Simulation summary

DFT-r2SCAN predicts that Naples yellow (space group I4₁md) has a computed VBM–CBM gap of 0.00 eV. r²SCAN+U predicts that Ta₄FeCoO₁₂ (space group Cmmm) has an average Co Bader charge of 1.47 e, an average Fe Bader charge of 1.54 e, an average Ta Bader charge of 3.06 e and an average O Bader charge of -1.27 e. DFT-HSE06 gives ZnTlF₆ (space group R-3) a computed VBM–CBM gap of 0.00 eV. DFT-r2SCAN gives GdAB (space group R32) (at 600 K) a third-order force as a percentage of the second-order force for classical thermal displacements of 16, a percentage contribution of four-phonon processes to the scattering of heat-carrying phonons of 12 and a tunnelling contribution as a percentage of thermal conductivity of 20. PBEsol+DMFT gives Nb₂GeSTe (space group P3m1) a largest screened d-shell local moment in the paramagnetic phase of 0.120 μB, a largest unscreened (instantaneous) d-shell local moment of 1.738 μB and a quasiparticle mass renormalisation of 1.114. DFT-r2SCAN gives GaIr₂Fe₄Si (space group P-4m2) a mean Bader basin volume V_Bader of Fe of 10.4 Å³, a mean Bader basin volume V_Bader of Ir of 18.8 Å³, a mean Bader basin volume V_Bader of Ga of 11.1 Å³ and a mean Bader basin volume V_Bader of Si of 10.4 Å³. DFT-r2SCAN predicts that the Zn₅Sr(10-11) surface (space group P6/mmm) (top layer half a layer of Zn, then Zn and SrZn₂) has an E_vac − EF of 3.83 eV. DFT-r2SCAN gives SrGeSeO₆ (space group P312) (at 300 K) an a-axis lattice thermal conductivity of a single 100 nm grain of 9.2 W/m-K, a lattice thermal conductivity along the b axis within a single 100 nm grain of 9.2 W/m-K and an intragranular κ_lat along the c axis (grain size 100 nm) of 4.0 W/m-K. DFT-HSE06 predicts that the Ru₆TaHf₅(0 0 1) surface (space group Immm) (20.3 Å film) has an E_vac − EF of 4.31 eV. r²SCAN+rVV10 predicts that Fm-3m Pd(111) on Fm-3m Al(111) has a work of separation W_sep of 5.27 J/m2, a shortest film–substrate distance of 2.50 angstrom and a junction contact potential of 1.15 eV. r²SCAN+rVV10 predicts that C₇H₉ClN₄O₄S (space group P-1) has a Pugh's ratio B/G of 2.98, a longitudinal sound velocity of 3.80 km s⁻¹, a speed of sound (transverse waves) of 1.83 km s⁻¹, an average speed of sound of 2.06 km s⁻¹, a Debye temperature of 284 K and a minimal lattice thermal conductivity (k_min) of 0.89 W/m-K. r²SCAN with spin–orbit coupling gives C₁₈H₁₅AgN₄O₄ (space group P-1) a spin splitting of the valence band of 0.00 meV, a valence-band spin-splitting constant of 0.00 eV Å, a spin-splitting energy ΔE (CB) of 0.00 meV and a SOC-induced spin-splitting parameter α (conduction band) of 0.00 eV Å. DFT-r2SCAN gives Au₄Cr (space group I4/m) a largest sphere-integrated spin magnetic moment of 3.78 μB. When it is measured, the ordered moment is 3.2 μB (Au4X structure, for Cr, literature magnetic measurement). PET-OMat-S (machine-learned potential) gives Cs₂SCl₄Br₂ (space group I4/mmm) a K0 of 11 GPa. DFT-r2SCAN gives AgSO4 (space group P-1) (at 300 K) a frequency at which the normalised accumulated lattice thermal conductivity for 100 nm crystallites reaches 50% of 61 cm-1. DFT-r2SCAN gives RuPtCu₂O₅ (space group P2/m) a cell volume per atom of 11.2 A^3/atom. DFT-r2SCAN gives Cu₃ErBa₂O₆ (space group P4/mmm) (remark: without LO-TO splitting) a highest-frequency Γ mode without LO–TO splitting of 630 cm-1. r²SCAN+rVV10 gives Hf₅Si₃(10-10)/ZrSi₂(010) a work of separation W_sep of 4.79 J/m2, a shortest film–substrate distance of 2.70 angstrom and a junction contact potential of -1.39 eV. DFT-r2SCAN predicts that AlAu₂La (space group Pnma) has a width of the hyperbolic frequency range of 0.00 eV and a mean imaginary part of the interband dielectric function from 800 to 2500 nm of 43. DFT-r2SCAN gives magnesium gallate (space group Pnma) (+1.12% shear strain between [100] and [010]) an effective mass of electrons of 0.28 m0. DFT-r2SCAN predicts that NiLa₆Ge₂S₁₄ (space group P3) has a saturation magnetisation μ_0M_s of 0.043 T. r²SCAN+rVV10 predicts that KCs₂Cl₃ (space group P-3m1) has a mean Bader basin volume V_Bader of Cs of 39.3 Å³, a mean Bader basin volume V_Bader of K of 22.3 Å³ and a mean Bader basin volume V_Bader of Cl of 39.5 Å³. r²SCAN+U gives InCrO3 (space group Pnma) a phonon contribution to the Helmholtz free energy (T = 50 K) of 68 meV per atom, a phonon contribution to the Helmholtz free energy (T = 100 K) of 67 meV per atom, a phonon contribution to the Helmholtz free energy (T = 200 K) of 59 meV per atom, a phonon contribution to the Helmholtz free energy (T = 298 K) of 44 meV per atom, a phonon contribution to the Helmholtz free energy (T = 600 K) of -38 meV per atom and a phonon contribution to the Helmholtz free energy (T = 1000 K) of -202 meV per atom. DFT-r2SCAN gives Al₂Sr₃S₆ (space group I4/mmm) (remark: doubtful: the gap is so narrow that the bands may be inverted) an effective mass of electrons of 0.42 m0.